First-principles data

compound	symmetry	system	theory	volume [Å3/atom]	lab value
BePb3S2Te2	R3m	-	HSEsol	32.2	-
GeSi2	P-3m1, no. 164	-	r²SCAN	20.9	-
CrBe16Sn7Ge8As32	P-4	-	r²SCAN	20.8	-
Co3Sc2Si5	C2/c, no. 15	-	r²SCAN	13.6	-
InYLaGe	Amm2, no. 38	-	r2SCAN+SOC	27.8	-
MgNa2B4N4H20	I41/a, no. 88	-	r²SCAN	8.7	volume = 9.08 Å³/atom (298 K, diffraction)
ZnCsI3	Cmc21, no. 36	3 GPa	r²SCAN	37.0	-
SnNiCuO4	Imma, no. 74	-	r2SCAN+U	11.4	-
U2AsN2	P-3m1, no. 164	-	r²SCAN	17.4	-
Nb2YK3O8	P-3m1, no. 164	-	MACE-MPA-0 (machine-learned potential)	18.8	-
AgSnLaN	Cmcm, no. 63	-	r²SCAN	20.0	-
TlIn2SnBr5	Cmc21	-	r2SCAN+rVV10	36.2	-
chalcopyrite silver indium ditelluride	-	-	r2SCAN+rVV10	33.4	volume = 33.02 Å³/atom (diffraction)
Co8Cu	I4/mmm	-	r²SCAN	10.9	-
Cd4HgS4Te	Imm2	+1% biaxial strain in the (001) plane	PBEsol	26.7	-
Sc4ZnGa3	Pmm2	-	r²SCAN	19.4	-